First-principles data

With r²SCAN+rVV10, we obtain for a (010) slab of C$_4$H$_7$InO$_5$ [Cmcm, #63] (top layer 2 H (out of C$_2$H$_2$), then 2 C (out of C$_2$H$_2$), 4 H, H, 2 C, 4 O, O, 2 H (out of C$_2$H$_2$), 2 In, 2 C (out of C$_2$H$_2$) and 4 H) an outward relaxation of surface H atoms relative to the slab center of 0.13 Å.
With DFT-LDA, we obtain for C2 Fe1 N2 S2 [C2/m, #12] (-0.75% strain applied along the [100] axis) (remark: not the ground state) a calculated bandgap energy of 0.00 eV. When unstrained C2 Fe1 N2 S2 (C2/m) is measured, the band gap is 3.2 eV (powder, diffuse reflectance).
With r2SCAN meta-GGA, we obtain for C1 In1 Ru1 Y2 [P4/mmm, #123] an average Bader volume of Y of 15.6 Å^3, an average Bader volume of Ru of 23.6 Å^3, an average Bader volume of In of 31.2 Å^3 and an average Bader volume of C of 13.1 Å^3.
With DFT (PBEsol), we obtain for Br5 Li3 Tl2 [C2/m, #12] ((001) in-plane biaxial strain of +0.5%) a lowest optical-branch frequency at the BZ center (negative for an imaginary mode) of 29.55 cm^-1, a ⟨ε$_∞$⟩ of 4.143 and a static refractive index n(0) averaged over directions of 2.035.
With r²SCAN+rVV10, we obtain for Cl10 Cs3 O1 Re2 [I4/mmm, #139] a magnetic moment of 0.00 μB per atom.
With r²SCAN shifted to the HSE06 gap+SOC, we obtain for Se5 Tl4 U1 [I4/m, #87] a static refractive index n(0) of 3.27, an ε$_{inf}$ of 10.7, a refractive index at 589 nm of 3.73, a double refraction at long wavelengths of 0.047, a birefringence at 589 nm of 0.108 and an E$_{onset}$ (direct absorption, α = 1/μm) of 1.33 eV.
With DFT (PBEsol), we obtain for a (110) slab of Cu1 Mo1 O4 [Cmcm, #63] (14.4-Å-thick slab) an E$_{surf}$ of 2.11 J/m^2.
With r2SCAN meta-GGA, we obtain for ScNi4Zn8 [I4/mmm] a product of resistivity and electron mean free path along the least favourable axis of 14.9 ×10⁻¹⁶ Ω m².